KHSe [R3m] by optPBE-vdW → calculated band-gap energy 2.65 eV
HoNa2PmSe4 [#10] by r²SCAN+rVV10 (remark: 4f levels left out) → calculated band-gap energy 2.10 eV
full-Heusler Co2FeGa, (001)-plane biaxial strain: +2.4% by rSCAN → calculated band-gap energy 0.00 eV [observed: unstrained Co2FeGa (Fm-3m): band gap 0 eV (metallic, no gap)]
LaGaI4 [C2/m] by HSE06 → calculated band-gap energy 2.13 eV
NiPt2S4 [#227] by HSE06 → calculated band-gap energy 0.51 eV
W3Mo [Pmm2] by HSE06 → calculated band-gap energy 0.00 eV
BaCa2I6 [#166], at the lattice parameters of BaPb2I6 by rev-vdW-DF2 → calculated band-gap energy 3.07 eV
Hg2SbZr [#119], (001)-plane biaxial strain: -2.4% by r²SCAN+SOC → calculated band-gap energy 0.00 eV